Simulation summary

[r²SCAN with spin–orbit coupling] orthorhombic C4H14F5InN2 [Ibam, No. 72], electrons as charge carriers: maximum S²σ/τ at 300 K = 6.8 ×10¹⁰ W/(m K² s), maximum S²σ/τ at 600 K = 16 ×10¹⁰ W/(m K² s), maximum S²σ/τ at 900 K = 24 ×10¹⁰ W/(m K² s)
[r²SCAN+rVV10] monoclinic hafnium trisulphide [P21/m, No. 11]: exfoliation energy per unit area = 20.9 meV/Å², exfoliation energy without dispersion correction = 4.73 meV/Å²
[r2SCAN] ScNi4P2 [P42/mnm]: R(450 nm) = 42 %, R(550 nm) = 42 %, R(633 nm) = 55 %, R(650 nm) = 57 %
[BEEF-vdW] orthorhombic NiLa3 [Pnma, No. 62]: magnetic moment per atom = 0.00 Bohr magnetons per atom
[r²SCAN+U] tetragonal ZrFeSr2O6 [P4/mmm, No. 123]: plasma frequency ωp = 2.10 eV, rms Fermi velocity ⟨v_F²⟩^(1/2) = 5.88 ×10⁵ m/s, interconnect figure of merit ρλ = 66.2 ×10⁻¹⁶ Ω m², lowest plasma frequency ωp = 1.46 eV, maximum plasma frequency = 2.35 eV, ρ × λ (best axis) = 53.1 ×10⁻¹⁶ Ω m²
[r2SCAN] Ba2PbThO6 [P21/c]: distance to the convex hull = 22 meV/atom, crystal binding energy relative to isolated atoms = 5.78 eV per atom, density ρ = 7.90 g cm⁻³, formation energy per atom including spin-orbit coupling = -2.765 eV per atom
[r2SCAN] Hf2TaC3 [I4/mmm]: magnetic moment per atom = 0.00 Bohr magnetons per atom
[HSE06] monoclinic aluminum orthoniobate, +1.5% axial strain in the [010] direction: theoretical direct band gap = 5.424 eV, strain energy = 2.309 meV/atom, uniaxial stress (+ tensile, − compressive) = 4.215 GPa
[r²SCAN+rVV10] Ac3ONSe2 [C2/m]: theoretical E_gap = 1.94 eV
[r2SCAN] monoclinic AlMnV4 [C2/m, No. 12]: magnetic moment per atom = 0.00 Bohr magnetons per atom
[PBEsol] tetragonal Ba2KSbO [P4/mmm, No. 123]: formation energy from the elements = -1.53 eV per atom
[r²SCAN with HSE06 band edges] triclinic ordered K1.25Na0.75MoO4 [P1, No. 1], K on the Na site (K(Na)), 1a site at (0.34, 0.67, 0.68): ZPL energy for electron capture by the +1 charge state = 4.74 eV, reorganization energy for electron capture by the q = +1 defect = 2.04 eV, average phonon energy for electron capture in charge state +1 = 47 meV, classical electron capture barrier ΔEb (initial charge +1) = 0.90 eV, luminescence band maximum for radiative capture of an electron by the defect with charge +1 = 2.70 eV, spectral width of the emission at T = 300 K (e⁻ capture, initial q = +1) = 0.86 eV
[PBEsol] tetragonal PdCo2CrN [P4/mmm, No. 123], +1.6% axial strain in the [001] direction: density of states N(E) averaged over approximately EF ± 0.2 eV = 1.163 states/eV per atom, spin polarisation near the Fermi level = 6.31 %, maximum atom-resolved spin moment = 1.796 Bohr magnetons
[r2SCAN] KSrBi2O6 [I-42m]: shear modulus of elasticity = 64 GPa, elastic modulus (E) = 163 GPa
[r²SCAN+rVV10] rhombohedral vanadium(IV) sulfide [R3m, No. 160]: avg. Bader charge (V) = 1.51 e, avg. Bader charge (S) = -0.76 e
[r²SCAN+rVV10] triclinic C11H14N2O3Pt [P-1, No. 2]: volume per atom = 9.3 Å³/atom
[r2SCAN] TiPdCuAu [I-4m2]: bare Drude plasma energy = 4.04 eV, lowest principal unscreened plasma frequency = 2.63 eV, lowest-energy plasmon = 11.16 eV, solar absorptance of an opaque sample = 45 %, T_lum (film thickness 10 nm) = 18 %, width of the energy range where the principal components of Re ε differ in sign = 0.00 eV
[HSE06 with spin–orbit coupling] ZnSnSbAs [Cc], electrons: thermopower at 600 K for a doping level of 1e+18 cm⁻³ = -240 uV/K, thermopower at 600 K for a doping level of 1e+19 cm⁻³ = -159 uV/K, thermopower at 600 K for a doping level of 1e+20 cm⁻³ = -122 uV/K
[r2SCAN] monoclinic ScTmLi2Se4 [P2/m, No. 10]: number of 5d electrons per thulium atom in filled states = 1.9, number of 3d electrons per scandium atom in filled states = 1.6, number of 4p electrons per selenium atom in filled states = 4.9, band center ε_4p − E_VBM of occupied Se states = -2.06 eV
[r2SCAN] Ti3TeO8 [P1]: electron effective mass me* at 14° to [110] = 3.1 mₑ, electron effective mass me* at 12° to [1−11] = 5.2 mₑ, electron effective mass me* at 15° to [10−1] = 8.5 mₑ
[r²SCAN+rVV10] amorphous Sn62In21Ga17 oxide (remark: a learned potential made the glass): ion-clamped dielectric constant = 4.29, static relative permittivity = 15.3
[LAK] monoclinic Ba2RbP5O15 [Pc, No. 7]: volume per atom = 15.1 Å³/atom [expt.: volume 14.94 Å³/atom (173 K, diffraction)]
[r2SCAN] LaY15O24 [C2], (001) surface, ending in YO2 over O, 2 Y, YO3 and YO2, from the bulk band edges: surface electron affinity χ = 0.74 eV
[r2SCAN] orthorhombic GaCr2V [Ama2, No. 40], evaluated at temperature T = 600 K: Λ_median of heat-carrying phonons = 13 nm, median vg of heat-carrying phonons = 2.8 km s⁻¹, κ-weighted median phonon relaxation time = 5.5 ps
[r2SCAN] tetragonal palladium monotelluride [P42/mmc, No. 131]: shear modulus of elasticity = 11 GPa, elastic modulus (E) = 31 GPa
[r2SCAN] Cu6GaAl [Pmm2]: colour parameter L* = 86, CIELAB a* = 3, CIE b* = 32, C* = 32
[rVV10] Al2TeS [C2/m]: bulk modulus B0 = 28 GPa
[r2SCAN] BaMo3Se3 [P63/m]: plasma frequency ωp = 2.58 eV, rms Fermi velocity ⟨v_F²⟩^(1/2) = 3.89 ×10⁵ m/s, interconnect figure of merit ρλ = 38.0 ×10⁻¹⁶ Ω m², lowest plasma frequency ωp = 0.64 eV, maximum plasma frequency = 4.37 eV, ρ × λ (best axis) = 14.9 ×10⁻¹⁶ Ω m²
[r2SCAN] tetragonal Pt3SmB [P4mm, No. 99]: shear modulus of elasticity = 66 GPa, elastic modulus (E) = 177 GPa
[r2SCAN] Al4SnS7 [Pc]: electron density-of-states effective mass = 1.5 mₑ, CB effective density of states at 300 K = 4.8e+19 per cm³, energy separation to the next conduction band = 0.14 eV, effective mass of a hole (m*h) = 2.5 mₑ, density of states effective mass of holes = 3.1 mₑ, effective density of states in the valence band at 300 K = 1.4e+20 per cm³
[r²SCAN with spin–orbit coupling] hexagonal SnHgBa [P63/mmc, No. 194], holes (remark: The undoped crystal's own electrons and holes change the coefficient by 10 μV/K or more up to 10²⁰ per cm³ at 300 K, up to 10²⁰ at 600 K and up to 10²⁰ at 900 K, and the second set's often at heavier doping and lower temperature too. Those values, of which some even have their sign reversed, hang on the overlap, and on giving electrons and holes the same relaxation time. r2SCAN can close a real gap): thermopower at 300 K for a doping level of 1e+19 cm⁻³ = 2 uV/K, thermopower at 300 K for a doping level of 1e+20 cm⁻³ = 11 uV/K, thermopower at 300 K for a doping level of 1e+21 cm⁻³ = 21 uV/K
[r2SCAN] 2H-molybdenum(IV) sulfide [P63/mmc, No. 194], Cl incorporated on the S sublattice next to O incorporated on the S sublattice (Cl(S)–O(S)): lowest calculated energy vs. the NN pair (charge +1, separation 4.44 Å) = 0.16 eV, lowest calculated energy vs. the NN pair (charge +1, separation 4.77 Å) = 0.08 eV